First-principles data

PbBrF (P4/nmm); rev-vdW-DF2; atomic volume: 22.3 Å3/atom; vs expt.: volume 22.10 Å³/atom (diffraction)
MgCuAl (Imma); HSE06; atomic volume: 15.9 Å3/atom
HoCoC (P42/mmc); r2SCAN; atomic volume: 14.9 Å3/atom
Ba2ZnWO6 (Fm-3m); revPBE; atomic volume: 14.1 Å3/atom; vs expt.: volume 13.37 Å³/atom (diffraction)
CdO (cadmium monoxide) (Fm-3m); PBEsol; atomic volume: 12.9 Å3/atom; vs expt.: volume 12.94 Å³/atom (diffraction)
PtPbPO6 (P312); r2SCAN+rVV10; atomic volume: 11.8 Å3/atom
YRu2SiC (Cmcm); r2SCAN; atomic volume: 14.9 Å3/atom
FrVO(PO4) (P212121); r2SCAN+U; atomic volume: 17.9 Å3/atom
TiCuSn (P63/mmc); r2SCAN; atomic volume: 16.6 Å3/atom
SrAu2F8 (I-4); r2SCAN; atomic volume: 15.2 Å3/atom
CoPt2Ni8 (C2/m); PET-OMat-S (machine-learned potential); atomic volume: 11.8 Å3/atom
ZrHg2In (P4/mmm); r2SCAN; atomic volume: 21.4 Å3/atom
Y2Fe3Al (R-3m); r2SCAN; atomic volume: 17.5 Å3/atom
CaLaPd4 (F-43m); r2SCAN; atomic volume: 19.4 Å3/atom
Rb4Li2BiSb (Amm2), -1.5% uniaxial strain along [001]; PET-OMat-S (machine-learned potential); atomic volume: 41.3 Å3/atom
MnScGaS4 (Pnma); r2SCAN; atomic volume: 20.6 Å3/atom
Co2Fe (C2/c), +2.4% uniaxial strain along [010]; PBEsol; atomic volume: 10.8 Å3/atom
FeB-type hafnium monosilicide (Pnma); HISS; atomic volume: 16.8 Å3/atom; vs expt.: volume 16.97 Å³/atom (diffraction)
CaLaO2 (I41/amd); r2SCAN; atomic volume: 15.6 Å3/atom
TiZr8 (P6/mmm); PET-OMAD-S (machine-learned potential); atomic volume: 21.5 Å3/atom
Cu2CdSiSe2S2 (C2); r2SCAN; atomic volume: 20.7 Å3/atom
Mo2O2(PO4)(P2O7) (C2/c); r2SCAN+U; atomic volume: 15.7 Å3/atom
C12H8N6 (P21/c); r2SCAN+rVV10; atomic volume: 9.3 Å3/atom
TiIrGe (Pnma); TM; atomic volume: 15.1 Å3/atom